DFT results

Compound; Symmetry; System; experimental value; Functional; Remark; Result
MgCuP; F-43m; -; -; r²SCAN shifted to the HSE06 gap; -; "RI (long-wavelength limit) 3.13; high-frequency relative permittivity 9.80; index of refraction at 589 nm 3.60; direct-transition absorption onset at α = 1 × 10⁴ cm⁻¹ 1.83 eV; theoretical absorption onset relative to the band gap 0.26 eV; direct-transition absorption onset at α = 10 × 10⁴ cm⁻¹ 2.70 eV"
SrGaSn3; C2/m; -; -; DFT-r2SCAN; -; DOS at the Fermi level 0.39 per eV per atom
Pd3P2S8 (palladium thiophosphate); P-3m1; chlorine dopant on a sulfur site, defect at 2d (1/3, 2/3, 0.6), optimal synthesis conditions for its formation; -; r²SCAN+rVV10 with HSE06 band edges; further charges may be stable; E_form (EF at midgap) 0.75 eV
rhombohedral graphite (carbon); R-3m; -1% [0001] uniaxial strain; unstrained C (phase not stated): band gap = 5.4 eV; TASK; -; theoretical energy gap 0.0 eV
Nb4GeC2P; P-6m2; -; -; DFT-r2SCAN; -; "average Bader volume per Nb atom 12.5 Å^3; average Bader volume per Ge atom 20.0 Å^3; average Bader volume per C atom 11.8 Å^3; average Bader volume per P atom 18.5 Å^3"
Ba3Sb2O; Cmcm; 121Sb Mössbauer effect; -; r²SCAN+rVV10; -; "δ(Sb) relative to InSb 0.55 mm/s; e²qQ for Sb -18.88 mm/s; antimony electric field gradient (Vzz) 43.1 ×10²¹ V/m²; η of the EFG at Sb 0.09"
Zn4P6N12Se; I-43m; -; density = 4.12 g/cm³ (cubic, calculated from X-ray cell); DFT-r2SCAN; -; "E_hull 0.0 meV per atom; cohesive energy Ec 4.43 eV atom⁻¹; density 4.14 g cm⁻³"
Na2TeCl5; Cmcm; -; -; r²SCAN+rVV10; -; "reflectance at 450 nm 28 %; reflectance at 550 nm 38 %; reflectance at 633 nm 39 %; reflectance at 650 nm 39 %"
Ca2HfTiSb4; P21/m; 2:2 superlattice; -; r²SCAN-L; doubtful: it includes the strain energy of another functional's geometry; formation energy -0.8 eV atom⁻¹
Ta3Nb4W4; C2/m; -; -; DFT-r2SCAN; -; "stiffness coefficient c11 312 GPa; stiffness coefficient c12 189 GPa; stiffness coefficient c13 198 GPa; stiffness coefficient c22 298 GPa; stiffness coefficient c23 201 GPa; stiffness coefficient c33 277 GPa"
Ta2Nb3Fe; Cm; -; -; HSE12s; -; net magnetization 0.2 Bohr magnetons per atom
L12-ordered CrPt3; -; biaxial ε∥ = +1.5%, (110) plane; unstrained CrPt3 (Pm-3m): ordered moment = 2.88 μB (for Cr, polarized neutron diffraction); MS2; -; "electronic DOS in a window of about ±0.2 eV centered on the Fermi energy 1.046 states/eV per atom; mean carrier speed at the Fermi energy 2.958 10⁵ m/s; electron spin polarization in an energy window around EF 48.49 %; maximum atom-resolved spin moment 2.816 Bohr magnetons; strain energy per atom 10.05 meV per atom; direction-averaged in-plane stress σip (positive for tension) 6.989 GPa"
Ca2Pd4Zn5; Fmmm; -; -; DFT-r2SCAN; -; "modulus of the palladium nuclear quadrupole coupling e²Qq/h 24.2 MHz; highest pure quadrupole resonance frequency of palladium 6.61 MHz"
CaRu2C2; I4/mmm; -; -; DFT-r2SCAN; -; "NN Ru–C separation 2.05 Å; NN Ca–Ru separation 3.12 Å"
MgHg2Te3; Cc; -; -; HSE06 + SOC; -; "σ/τ in the direction of maximum conductivity at zero doping and T = 600 K 0.0019 ×10¹⁸ per Ω m s; σ/τ in the direction of maximum conductivity at zero doping and T = 900 K 0.040 ×10¹⁸ per Ω m s; second-largest principal value of intrinsic σ/τ at 600 K 0.0018 ×10¹⁸ per Ω m s; second-largest principal value of intrinsic σ/τ at 900 K 0.039 ×10¹⁸ per Ω m s; electrical conductivity divided by relaxation time (undoped, third-best conducting axis, 600 K) 0.0018 ×10¹⁸ per Ω m s; electrical conductivity divided by relaxation time (undoped, third-best conducting axis, 900 K) 0.039 ×10¹⁸ per Ω m s"
Ir2Al5; P63/mmc; -; -; DFT-r2SCAN; -; "C_abs/V of a small sphere in water (400–700 nm) 12 μm²/μm³; C_abs/V of a small sphere in water (700–1350 nm) 5.3 μm²/μm³"
Os (osmium); P63/mmc; -; a = 2.74, c = 4.33 Å (hexagonal); vdW-DF3-opt2; -; "a 2.744 Å; unit-cell parameter c 4.330 Å"
MgRu2Zn; P4mm; -; -; DFT-r2SCAN; metallic, and in good metals electrons carry most of the heat; "bulk/shear modulus ratio 1.66; longitudinal acoustic velocity 5.37 km s⁻¹; transverse sound velocity 3.10 km s⁻¹; average elastic wave velocity vm 3.45 km s⁻¹; θD 421 K; minimal lattice thermal conductivity (k_min) 1.1 W/(m K)"
MoO2 (100) [P42/mnm] on SrSiO3 (10-1) [C2/c]; -; -; -; r²SCAN+rVV10; -; "shortest nearest-neighbor distance across the interface 2.01 Å; interface dipole Δ 1.81 eV"
MnV2Se4; C2/m; -; -; r²SCAN + SOC; -; μ_orb of V (spins ∥ b) -0.017 Bohr magnetons
Ba5PtSe4; I4/mmm; hole transport; -; r²SCAN + SOC; The undoped crystal's own electrons and holes change the coefficient by 10 μV/K or more up to 10¹⁸ per cm³ at 900 K, and the second set's often at heavier doping and lower temperature too. Those values hang on the gap, and on giving electrons and holes the same relaxation time. r2SCAN usually makes a gap too narrow; "Seebeck coefficient at 600 K and a carrier concentration of 1e+18 cm⁻³ 724 μV K⁻¹; Seebeck coefficient at 600 K and a carrier concentration of 1e+19 cm⁻³ 526 μV K⁻¹; Seebeck coefficient at 600 K and a carrier concentration of 1e+20 cm⁻³ 331 μV K⁻¹; Seebeck coefficient at 600 K and a carrier concentration of 1e+21 cm⁻³ 157 μV K⁻¹"
PrRh3C; Pm-3m; hole transport; -; DFT-HSE06; -; "Seebeck coefficient at 300 K and a carrier concentration of 1e+18 cm⁻³ -5 μV K⁻¹; Seebeck coefficient at 300 K and a carrier concentration of 1e+19 cm⁻³ -5 μV K⁻¹; Seebeck coefficient at 300 K and a carrier concentration of 1e+20 cm⁻³ -5 μV K⁻¹; Seebeck coefficient at 300 K and a carrier concentration of 1e+21 cm⁻³ 0 μV K⁻¹"
CsK2Ag3As2 (0001); R-3m; -; -; r²SCAN+rVV10; -; surface energy γ 0.4 J m⁻²
Ca3Ta2O8; Cmce; 300 K; -; DFT-r2SCAN; -; "κL 4.5 W/(m K); lattice contribution to thermal conductivity in the isotopically pure limit 4.5 W/(m K); polycrystalline lattice thermal conductivity (100 nm grain size) 2.9 W/(m K); lattice thermal diffusivity 2.1 mm²/s; constant-volume heat capacity 2.12 MJ/(m³ K); Cv-weighted anharmonic phonon linewidth as % of frequency 2.2"
ScAlN2; P4/mmm; +1.2% biaxial strain in the (001) plane; -; MGGAC; -; theoretical smallest direct gap 1.455 eV
C3H3BrN2O3; P21/m; -; -; LC-ωPBE; -; theoretical smallest direct gap 9.578 eV
Ga2GeO5; Pnnm; -; -; DFT-r2SCAN; -; "bulk/shear modulus ratio 2.11; longitudinal acoustic velocity 6.62 km s⁻¹; transverse sound velocity 3.57 km s⁻¹; average elastic wave velocity vm 3.98 km s⁻¹; θD 514 K; minimal lattice thermal conductivity (k_min) 1.4 W/(m K)"
Ru5Ni3; Im-3m; -; -; AM05; -; net magnetization 0.1 Bohr magnetons per atom
3C-carborundum; F-43m; ruthenium dopant on a silicon site; -; r²SCAN with HSE06 band edges; -; "no. of unpaired e⁻ (charge +2) 2; no. of unpaired e⁻ (charge +1) 1; no. of unpaired e⁻ (charge 0) 0.00"
Ni5Al; P-62m; -; -; DFT-r2SCAN; -; "ε″ (interband, 3 eV) 11; ε″ (interband, 5 eV) 7.1"
Cu2HgSiSe4; Pmn21; -; -; DFT-HSE06; -; "theoretical maximum bandgap in the neighbourhood of the Fermi energy 1.068 eV; theoretical occupied-unoccupied gap 1.068 eV"
Sr3V0.5P1.5O8; R-3m; random solid solution; -; DFT-r2SCAN; -; V/N 13 Å³ per atom